{"formula": "elpasolite Cs₂NaYBr₆", "sg": "Fm3̄m, cubic", "case": "(001)-plane biaxial strain: -0.8%", "measured": "unstrained Cs2NaYBr6 (Fm-3m): volume = 36.12 Å³/atom (diffraction)", "xc": "rSCAN", "volume [Å³ per atom]": 36}
{"formula": "HfPt₂S₂Se₄", "sg": "P3m1, trigonal", "case": "(0001)-plane biaxial strain: -1.6%", "xc": "r2SCAN+D3(BJ)", "energy relative to the unstrained structure [meV atom⁻¹]": 6.313, "average in-plane normal stress (+ tensile, − compressive) [GPa]": -2.901}
{"formula": "cinnabar CdTe", "sg": "P3₂21, trigonal", "xc": "Boltzmann transport at a constant relaxation time (r2SCAN's bands fitted to HSE06's, with spin-orbit coupling)", "n-type power factor anisotropy at 600 K (best-axis peak over worst-axis value at the same doping)": 1.1, "p-type power factor anisotropy at 600 K (best-axis peak over worst-axis value at the same doping)": 3.0, "Fermi surface complexity factor at a hole concentration of 10²¹ cm⁻³ and 600 K": 0.9}
{"formula": "cadmium beryllium selenide CdBe₂Se₃", "sg": "Fdd2, orthorhombic", "case": "Cd_Se, site multiplicity 16, Wyckoff letter b, coordinates 0.03, 0.42, 0.62", "xc": "DFT-HSE06", "(2+/+) charge transition level above the VBM [eV]": 1.74, "(2+/+) charge transition level below the CBM [eV]": 1.60, "(+/0) charge transition level above the VBM [eV]": 1.99, "(+/0) charge transition level below the CBM [eV]": 1.35, "(0/−) charge transition level above the VBM [eV]": 2.69, "(0/−) charge transition level below the CBM [eV]": 0.65}
{"formula": "Sc2Mg2PtCuZn2", "sg": "P-4m2", "xc": "DFT-r2SCAN", "E_form [eV atom⁻¹]": -0.5}
{"formula": "Na3Sr3La3O2F16", "sg": "P1", "case": "far pair", "xc": "MS1", "total spin moment ms of the cell [μB]": 2, "maximum local spin moment [μB]": 0.731}
{"formula": "nickel tantalum chloride NiTa₂Cl₁₂", "sg": "P1̄, triclinic", "case": "under uniaxial strain of -3.6% in the [100] direction", "xc": "B1WC", "maximum local spin moment [μB]": 1.578}
{"formula": "cesium yttrium beryllium fluoride CsYBe₂F₈", "sg": "R32, rhombohedral", "xc": "DFT-r2SCAN", "volume [Å³ per atom]": 16}
{"formula": "calcium yttrium copper silicide CaYCu₄Si₄", "sg": "P4/mmm, tetragonal", "case": "(100) slab, outermost layer CaCu₂Si₂, subsurface YCu₂Si₂ and, on the other side, outermost layer YCu₂Si₂, subsurface CaCu₂Si₂", "xc": "DFT-r2SCAN", "avg. surface energy γs [J/m^2]": 1.56, "mean tensile surface stress τ (in-plane average) [N/m]": 1.5}
{"formula": "NaBaAgGeS₄", "sg": "I4̄, tetragonal", "xc": "DFT-r2SCAN", "electric field gradient Vzz at Ba [×10²¹ V/m²]": -4.76, "EFG asymmetry parameter η at the Ba site": 0.00, "magnitude of the Ba quadrupole coupling constant [MHz]": 27.2, "max. NQR freq. (Ba) [MHz]": 13.6, "electric field gradient Vzz at Ge [×10²¹ V/m²]": 1.39, "EFG asymmetry parameter η at the Ge site": 0.00}
{"formula": "MoS₂(0001) (R3m) deposited on PtS(112) (P4₂/mmc)", "xc": "r2SCAN+rVV10 with HSE06 band edges", "valence band offset ΔEv (positive if lower in PtS) [eV]": -0.160, "conduction band offset ΔEc (positive if lower in PtS) [eV]": -0.316}
{"formula": "stannite Cu₂ZnGeS₄", "measured": "band gap = 2.25 eV (stannite, 300 K, direct)", "xc": "an optimally tuned hybrid with spin-orbit coupling", "calculated band gap [eV]": 1.8}